Computed values

We ran DFT-r2SCAN on Y2HfS5 (space group Pnma) and found that its Eg (r2SCAN, 300 K) is 1.42 eV. We ran DFT-r2SCAN on CdAg2GeS4 (space group Pna2_1, No. 33) and found that its Eg (r2SCAN, 300 K) is 1.18 eV. When it is measured, the band gap is 2.32 eV (UV/vis/NIR diffuse reflectance).